{"formula": "NaCaGeO3(OH)", "sg": "P21", "xc": "r2SCAN meta-GGA", "cell volume per atom [Å^3/atom]": 12.4}
{"formula": "InHg₂TlBr₄", "sg": "P1, no. 1", "xc": "r2SCAN+rVV10", "cell volume per atom [Å^3/atom]": 33.4}
{"formula": "Ba₂Ge₂Te", "sg": "I4̄2d, no. 122", "xc": "r2SCAN+rVV10", "cell volume per atom [Å^3/atom]": 39.8}
{"formula": "CoInSn", "sg": "P4/nbm", "case": "2 + 2 superlattice", "xc": "MACE-MPA-0 (machine-learned potential)", "cell volume per atom [Å^3/atom]": 18.6}
{"formula": "PuRbBr₃", "sg": "Pnma, no. 62", "xc": "r2SCAN+U", "cell volume per atom [Å^3/atom]": 35.4}
{"formula": "Mg2Cd2HgTe5", "sg": "R3m", "case": "-3.6% biaxial strain in the (0001) plane", "xc": "DFT (PBEsol)", "cell volume per atom [Å^3/atom]": 32.5}
{"formula": "Sn₃TeSe₂", "sg": "P3̄m1, no. 164", "xc": "r2SCAN+rVV10", "cell volume per atom [Å^3/atom]": 28.3}
{"formula": "TiV2AlC2", "sg": "P63/mmc", "xc": "MACE-MPA-0 (machine-learned potential)", "cell volume per atom [Å^3/atom]": 11.3}
{"formula": "SeOF₂ (seleninyl fluoride)", "sg": "Pca2₁, no. 29", "case": "at 4 GPa", "xc": "r2SCAN+D3(BJ)", "cell volume per atom [Å^3/atom]": 13.5, "experimental value": "SeOF2 (Pca21) at ambient pressure: volume 16.44 Å³/atom (diffraction)"}
{"formula": "Hf₄CN", "sg": "I4₁md, no. 109", "xc": "r2SCAN meta-GGA", "cell volume per atom [Å^3/atom]": 15.8}
{"formula": "Fe2MnSi", "sg": "Fm-3m", "xc": "r2SCAN meta-GGA", "cell volume per atom [Å^3/atom]": 10.8, "experimental value": "volume 10.92 Å³/atom (diffraction)"}
{"formula": "ZnAg₂Pt₅B₂", "sg": "P4/mbm, no. 127", "xc": "r2SCAN meta-GGA", "cell volume per atom [Å^3/atom]": 13.8}
{"formula": "HfTaV4", "sg": "F-43m", "xc": "r2SCAN meta-GGA", "cell volume per atom [Å^3/atom]": 15.6}
{"formula": "TiHfSi", "sg": "P4/nmm, no. 129", "case": "+1.6% [110] uniaxial strain", "xc": "MACE-MPA-0 (machine-learned potential)", "cell volume per atom [Å^3/atom]": 17.3}
{"formula": "CoRuF6", "sg": "P312", "xc": "MACE-MPA-0 (machine-learned potential)", "cell volume per atom [Å^3/atom]": 12.8}
{"formula": "Al₃Co₂Fe₃", "sg": "R3m, no. 160", "xc": "r2SCAN meta-GGA", "cell volume per atom [Å^3/atom]": 11.6}